{"formula": "WNiP2", "sg": "#194", "xc": "r2SCAN meta-GGA", "ħω_p (r²SCAN) [eV]": 3.49, "line resistivity at 8 nm linewidth and 300 K (square cross-section, r2SCAN) [μΩ·cm]": 40.5, "Ziman resistivity ρe-ph at T = 77 K (r²SCAN) [μΩ·cm]": 3.27, "temperature coefficient of resistivity (TCR) due to electron-phonon scattering at 300 K, calculated with r2SCAN [% per K]": 0.38, "Drude relaxation time at 300 K [fs]": 17.8, "ρ_max/ρ_min over crystal directions in r2SCAN": 1.08}
{"formula": "CsTlTa2O6", "sg": "Imma", "xc": "r2SCAN meta-GGA", "cell volume per atom [A^3/atom]": 15.6}
{"formula": "TiNi2Si2", "sg": "#139", "xc": "r2SCAN meta-GGA", "shear modulus [GPa]": 71, "Young's modulus (Y) [GPa]": 188}
{"formula": "ScSn2TaO6", "sg": "#160", "xc": "r²SCAN+rVV10", "cell volume per atom [A^3/atom]": 13.7}
{"formula": "LaRhIn4", "sg": "#51", "xc": "r2SCAN meta-GGA", "volumetric mass density [g/cm^3]": 8.26, "formation energy ΔEcp relative to the most competing phases [meV atom⁻¹]": 28, "cohesive energy [eV/atom]": 3.76, "density of states at the Fermi level [per eV per atom]": 0.30}
{"formula": "CuZnO2", "sg": "#122", "xc": "GGA-PBEsol", "net magnetic moment μ [μ_B/atom]": 0.20}
{"formula": "Co5S6", "sg": "R-3", "xc": "r2SCAN meta-GGA", "calculated electronic band gap [eV]": 0.00}
{"formula": "HfTaC2", "sg": "#129", "xc": "r2SCAN meta-GGA", "lowest Γ-point phonon frequency excluding acoustic modes (imaginary reported as negative) [1/cm]": 114.0}
{"formula": "NiSbO4", "sg": "#109", "xc": "r²SCAN+U", "net magnetic moment μ [μ_B/atom]": 0.17}
{"formula": "α′-Ag3In", "sg": "#221", "case": "external pressure of 2.5 GPa", "xc": "r²SCAN+D3(BJ)", "cell volume per atom [A^3/atom]": 17.5, "experiment": "Ag3In (Pm-3m) at ambient pressure: volume = 17.79 Å³/atom (diffraction)"}
{"formula": "ordered W0.5Mo0.5SSe", "sg": "#6", "case": "ultrathin sheet, thickness of 2 layers", "xc": "PBE+D3(BJ)", "energy of cleavage [J m-2]": 0.56}
{"formula": "MgO", "case": "external pressure of 1.5 GPa", "xc": "GW (G0W0 from PBE)", "calculated Eg (direct) [eV]": 7.274, "experiment": "MgO (rock-salt, Fm-3m) at ambient pressure: band gap = 8.0 eV (approximate value)"}